Formula	Symmetry	System	lab value	Theory	E_form [eV/atom]
Ti4NH3	Cmmm, orthorhombic	-	-	DFT (r2SCAN)	-0.79
Ga2Rh3La	P6/mmm, hexagonal	-	-	DFT (r2SCAN)	-0.87
W3TaB4	Pmm2, orthorhombic	-	-	DFT (r2SCAN)	-0.50
MnNiLiO4	Imma, orthorhombic	-	-	r2SCAN+U	-1.54
cubic perovskite MgNaH3	-	-	MgNaH3 (Pnma): formation enthalpy -145 kJ/mol (from hydrogen's equilibrium pressures)	DFT (r2SCAN)	-0.28
ZrTi3N2	Amm2	-	-	DFT (r2SCAN)	-1.41
PbNi2Tb	Fm-3m, cubic	-	-	DFT (r2SCAN)	-0.25
Ba3SrFeO5	Cmcm	-	-	r2SCAN+U	-2.59
Al2AgTi	P4/mmm, tetragonal	-	-	PW91	-0.31
Pb2V2O6F	P1, triclinic	-	-	PBE+U	-2.15
HgLi2SCl2	Cmc2_1, orthorhombic	-	-	DFT-PBEsol	-1.26
ordered GaZr0.5Ti0.5Se	P4mm, tetragonal	-	-	r2SCAN+rVV10	-0.97
YbBeSi	P63/mmc	-	-	DFT (r2SCAN)	-0.53
BeZn2S2Se	P3m1	-	-	DFT-PBEsol	-0.79
thortveitite-type Er2Si2O7	-	-	-	DFT (r2SCAN)	-3.54
AlN	P6_3/mmc, hexagonal	-	AlN (hexagonal, P63mc): formation enthalpy -318 kJ/mol (298 K)	hybrid DFT (HSE06)	-1.19
Cs2LiInBi2	Ibam	-	-	r2SCAN+rVV10	-0.58
BiAgMg	F-43m, cubic	-	-	DFT-PBEsol	-0.15
KBiFe2O5	P3	-	-	r2SCAN+U	-1.59
Pd3S4Cl2	C2/m, monoclinic	-	-	rev-vdW-DF2	-0.36
AlNdH6	R-3m, rhombohedral	-	-	DFT (r2SCAN)	-0.38
Bi2LuLi3S6	P-3m1, trigonal	-	-	r2SCAN+D4	-1.28
Cd2SeSO8	Amm2	1 + 1 superlattice	-	MACE-MPA-0 (machine-learned potential)	-1.29
AlI2Br	C2/m	-	-	r2SCAN+D4	-0.90
YCu	Pm-3m	-	formation enthalpy -39 kJ/mol	DFT (r2SCAN)	-0.22
TiMnI4	C2/m, monoclinic	-	-	r2SCAN+U+rVV10	-0.94
CuSrP	P6_3/mmc, hexagonal	-	-	DFT-PBEsol	-0.86
ThCaSi2	Pmmn, orthorhombic	-	-	r2SCAN+rVV10	-0.64
MnCa4O5	I4/m, tetragonal	-	-	r2SCAN+U	-3.01
PtNiZr2Ge2	P-4m2, tetragonal	2 + 2 superlattice	-	DFT-PBEsol	-0.92
UPtO4	C2/m, monoclinic	-	-	DFT (r2SCAN)	-2.27
Ta2BaKO6	Fm-3m, cubic	-	-	DFT (r2SCAN)	-3.07